Formula & Space group & System & Method & Remark & Result & experiment \\
\hline
In$_{3}$AgZr$_{5}$ & P6$_{3}$/mcm, hexagonal & - & r²SCAN & - & CIELAB lightness 74; CIE a* 5; color parameter b* 3; chroma C* 6 & - \\
BaOs2F12 & P-1 & - & HSE & - & calculated direct gap E$_{g}$^dir 3.69 eV & - \\
ZnRh$_{3}$ & I4/mmm, tetragonal & - & r²SCAN & - & modulus of rigidity 100 GPa; elastic modulus (E) 264 GPa; Poisson's ratio 0.31; crystallographic density D$_{x}$ 11.4 g/cm³; bulk modulus (K) 235 GPa; universal anisotropy index A^U 0.61 & - \\
Ir2B3 & P63/mmc & - & PBEsol with spin–orbit coupling & - & ħω_p 4.0 eV; RMS Fermi speed 0.54 ×10⁶ m/s; logarithmic average phonon frequency ω$_{log}$ 13 meV; coupling-weighted RMS phonon energy 26 meV; Eliashberg function moment 2∫ω α²F(ω) dω 450 meV²; energy below which phonons contribute 50% of the EPC constant λ 11 meV & - \\
Sc$_{3}$YTe$_{6}$ & Fdd2, orthorhombic & - & r2SCAN+rVV10 & - & net magnetic moment μ 0.00 Bohr magnetons per atom & - \\
La5MgRe3O16 & P-1 & - & r²SCAN & - & O 2p electron count per atom (filled states) 4.8; mean energy of the filled oxygen 2p states measured from the valence band edge -4.48 eV & - \\
zinc oxide & R3m, rhombohedral & - & r²SCAN & signs depend on the cell's orientation & piezoelectric constant e$_{15}$ -0.50 C/m²; piezoelectric constant e$_{22}$ -0.36 C/m²; piezoelectric constant e$_{31}$ -0.57 C/m²; piezoelectric constant e$_{33}$ 1.12 C/m² & - \\
MgSnSSe & P$\bar{4}$m2, tetragonal & - & PET-OMAD-S (machine-learned potential) & - & formation enthalpy -0.67 eV atom⁻¹ & - \\
Ag$_{2}$RhLa$_{8}$ & C2/m, monoclinic & - & r²SCAN & - & bare intraband plasma frequency ħω_p 2.43 eV; smallest eigenvalue of the unscreened plasma frequency tensor 2.11 eV; lowest plasmon energy ħω_pl 10.50 eV; localised surface plasmon Q factor (−ε$_{1}$/ε$_{2}$) for 633 nm light 0.56; solar absorptivity of the opaque material 35 %; T$_{vis}$ of a 10 nm film 28 % & - \\
CuTeSe$_{2}$ & Cm, monoclinic & - & r2SCAN+rVV10 & - & Cu 3d partial density of states at the Fermi level per eV per Cu atom 0.21; Te 5s partial density of states at the Fermi level per eV per Te atom 0.007; Te 5p partial density of states at the Fermi level per eV per Te atom 0.25; Se 4p partial density of states at the Fermi level per eV per Se atom 0.31 & - \\
cubic TiS2 & Fd-3m & -2.25% biaxial strain in the (110) plane & GFN1-xTB (tight binding) & - & mean atomic volume 18.2 Å3/atom & unstrained TiS2 (C2/m): volume = 39.12 Å³/atom (diffraction) \\
TaTl$_{2}$CsO$_{4}$ & Imm2, orthorhombic & - & r²SCAN & - & electron effective mass m* 0.60 m_0 & - \\
SrRhZnIn & R3m & Pt substituting for Rh, 1 in 8 & r²SCAN & - & unit cell dimension a 4.408 Å; unit-cell parameter c 17.38 Å; avg. dopant–NN distance (6 neighbors) 2.693 Å; change in average atomic volume 0.158 % & - \\
strontium pyroborate & P$\bar{1}$, triclinic & - & r²SCAN & - & electron effective mass m* 0.57 m_0 & - \\
strontium gallate & P2$_{1}$, monoclinic & point defect N$_{\mathrm{O}}$, site 2a at 0.43 0.17 0.26 & r2SCAN with HSE06 band edges & - & unpaired electron number in the q = +1 state 2; unpaired electron number in the q = 0 state 1; unpaired electron number in the q = -1 state 0.00 & - \\
Y$_{4}$GeO$_{8}$ & Pnma, orthorhombic & point defect V$_{\mathrm{O}}$, site 4c at 0.12 0.25 0.78, in the growth that favours it most & r2SCAN with HSE06 band edges & further charges may be stable & formation energy (E$_{F}$ = E$_{g}$/2) 1.75 eV & - \\